Simulation summary

| Formula | Symmetry | System | Functional | Remark | Result | observed |
|---|---|---|---|---|---|---|
| lutetium oxide hydroxide | R-3m, no. 166 | - | r²SCANh | - | volume 11.1 A^3/atom | - |
| wurtzite cadmium(II) sulfide | - | +0.75% biaxial strain in the (0001) plane | DFT-PBE | doubtful | static k value 10.3 | unstrained CdS (wurtzite, P63mc): static permittivity = 10 (300 K) |
| Mg<sub>2</sub>Ga<sub>2</sub>S<sub>5</sub> | P-3m1, no. 164 | - | vdW-DF3-opt2 | - | calculated density 3.20 g/cm3; signed distance to the hull of all other phases (positive above) 5 meV per atom | - |
| H-phase Ti<sub>2</sub>AlN | - | - | DFT-PBE | - | D(E) averaged from about 0.2 eV below to about 0.2 eV above E<sub>F</sub> 0.478 states/eV per atom | - |
| In2AsP | - | - | golden rule on k·p from HSE with spin-orbit coupling, exact exchange interpolated by composition | - | radiative recombination coefficient B 0.587 10⁻¹⁰ cm³/s | - |
| PdSb | Pm-3m | - | DFT-r2SCAN | - | calculated density 9.72 g/cm3; signed distance to the hull of all other phases (positive above) 251 meV per atom; atomization energy per atom 3.50 eV per atom; DOS at E<sub>F</sub> 0.41 per eV per atom | PdSb (sudburyite, P63/mmc): density = 9.37 g/cm³ |
| KTiCl<sub>3</sub> | C2/m, no. 12 | - | r²SCAN+U | - | largest atom-resolved magnetic moment 1.51 μ_B; saturation magnetization 0.00 T; energy gain of the FM state over the most stable alternative spin configuration -85 meV per magnetic atom | - |
| ordered GaAl<sub>0.5</sub>In<sub>0.5</sub>O<sub>3</sub> | Pm, no. 6 | 2 + 2 superlattice | DFT-PBEsol | - | average distance from Al to its 4 nearest neighbors 1.860 angstrom; average distance from In to its 4 nearest neighbors 2.059 angstrom | - |
| VNb | Pm-3m, no. 221 | on the lattice of VMn | DFT-PBEsol | doubtful | avg. Fermi velocity v<sub>F</sub> 5.764 10⁵ m/s | - |
| HgZn<sub>2</sub>S<sub>3</sub> | I-4m2, no. 119 | - | PET-OMat-S (machine-learned potential) | - | second-order elastic constant C<sub>44</sub> 36.68 GPa; polycrystalline Poisson's ratio ν (Hill average) 0.312; aggregate compressional wave velocity V<sub>P</sub> 4.244 km/s; speed of sound (shear waves, polycrystal) 2.220 km/s; elastic Debye temperature θ<sub>D</sub> 262.9 K | - |
| CsCl-type cobalt monoaluminide | - | (110) face, 8.0 Å film | DFT-PBEsol | - | work function 4.95 eV | - |
| Ge<sub>3</sub>Ir<sub>2</sub>Te<sub>3</sub> | R-3, no. 148 | - | DFT-r2SCAN | - | volume 22.8 A^3/atom | - |
| LuPaPt2 | Pmc21 | - | DFT-r2SCAN | - | net magnetization 0.00 μB per atom | - |
| Zn2GaHf2N5 | R3m | - | DFT-r2SCAN | - | net magnetization 0.00 μB per atom | - |
| Ga3 Ir1 S2 Se1 | Cm | gap: HSE06, wavelength: 589, thickness: 500 | an independent-particle absorption spectrum (r²SCAN+rVV10, shifted to HSE06's gap) | - | calculated offset of the absorption edge above E<sub>g</sub> 0.35 eV; polarization anisotropy of the absorption onset 0.05 eV; absorption coefficient at 589 nm 0.00 per μm; theoretical maximum solar cell efficiency for a film 500 nm thick 7.0 % | - |
| zinc-blende BP | F-43m | - | r²SCAN+SOC | - | CBM effective mass 0.30 m₀ | electron mass = 0.67 m_e (zincblende, 300 K) |
| YNiSb | F-43m | - | DFT-PBEsol | - | lowest zone-centre optic mode frequency (negative when imaginary) 173.0 cm^-1; mean phonon thermal conductivity κ<sub>ph</sub> at a temperature of 300 K 9.569 W/(m K); directionally averaged lattice thermal conductivity at 300 K without isotope scattering 9.829 W/(m K) | thermal conductivity = 2.3 W/(m K) (300 K, lattice part) |
| InSb3Te6 | - | sheet | DFT-HSE06 | - | calculated VBM–CBM gap 0.68 eV | - |
| EuTaWO6 | P4mm | U: 5, valence: 2 | r²SCAN+U, with Eu²⁺ and U = 5 eV | - | uppermost filled 4f level position calculated with r2SCAN + Hubbard U -1.1 eV; position of the lowest unoccupied 4f level (r2SCAN+U) 9.6 eV | - |
| ordered BaZr<sub>0.5</sub>Ti<sub>0.5</sub>O<sub>3</sub> | P4mm, no. 99 | -1% uniaxial strain along [100] | DFT (LDA) | - | calculated VBM–CBM gap 2.44 eV | unstrained BaZr0.5Ti0.5O3 (alloy, Pm-3m): band gap = 3.3 eV (diffuse reflectance) |
| NaZnSb | P4/nmm | -1% biaxial strain in the (001) plane | DFT-PBEsol | - | ρλ product along [001] 365.1 10⁻¹⁶ Ω m²; energy relative to the unstrained structure 1.038 meV per atom; half-trace of the in-plane stress tensor (compression negative) -0.794 GPa | - |
| Mo<sub>5</sub>Re<sub>3</sub> | P-4m2, no. 115 | - | anisotropic Eliashberg theory in PBEsol | - | anisotropic Eliashberg T<sub>c</sub> 16.2 K | - |
| zinc-blende tantalum(III) nitride | - | - | DFT-PBEsol | - | calculated density 12.36 g/cm3; mean nearest-neighbour (NN) spacing 2.041 angstrom; cell length a 4.714 angstrom; min. NN distance for Ta 2.041 angstrom | TaN (hexagonal, P-62m): density = 14.1 g/cm³ (directly measured, not X-ray density) |
| cubic tripotassium antimonide | Fm-3m, no. 225 | - | DFT-HSE06 | - | calculated VBM–CBM gap 1.36 eV | band gap = 1.4 eV (cubic, p-type) |
| MgNiF<sub>6</sub> | P312, no. 149 | - | r²SCAN+U | - | enthalpy of formation -2.40 eV per atom | - |
| BaAlSnH | P3m1, no. 156 | - | an independent-particle absorption spectrum (r²SCAN, shifted to G0W0's gap) | - | polarization anisotropy of the absorption onset 0.00 eV; theoretical maximum solar cell efficiency for a film 500 nm thick 18.0 %; absorption coefficient at 1064 nm 0.00 per μm; birefringence at a wavelength of 1064 nm 0.558; n at 1064 nm 3.74; calculated offset of the absorption edge above E<sub>g</sub> 0.51 eV | - |
| caesium silver bismuth iodide | I4/m, no. 87 | - | DFT-HSE06 | - | calculated VBM–CBM gap 1.73 eV | - |
| AlB2-type titanium diboride | - | +2% biaxial strain in the (0001) plane | PET-OMat-S (machine-learned potential) | - | lowest zone-centre optic mode frequency (negative when imaginary) 485.4 cm^-1 | - |
| LiMoBeB<sub>3</sub> | P3m1, no. 156 | - | DFT-r2SCAN | - | net magnetization 0.00 μB per atom | - |
| rock-salt hafnium(IV) carbide | Fm-3m, no. 225 | +1.5% uniaxial strain along [001] | DFT-PBE | - | D(E) averaged from about 0.2 eV below to about 0.2 eV above E<sub>F</sub> 0.142 states/eV per atom; directionally averaged bare plasma frequency 3.533 eV; intraband plasma energy for polarisation parallel to the basal plane 3.510 eV; bare c-axis plasma frequency ω<sub>p</sub>,c 3.579 eV; direction-averaged ρλ 27.61 10⁻¹⁶ Ω m²; basal-plane ρλ 28.23 10⁻¹⁶ Ω m² | - |
| K<sub>2</sub>BeSnTe<sub>4</sub> | I-42m, no. 121 | - | r²SCAN+rVV10 | - | enthalpy of formation -0.72 eV per atom | - |
| KCu<sub>3</sub>Te<sub>3</sub> | Immm, no. 71 | - | r²SCAN+rVV10 | - | net magnetization 0.00 μB per atom | - |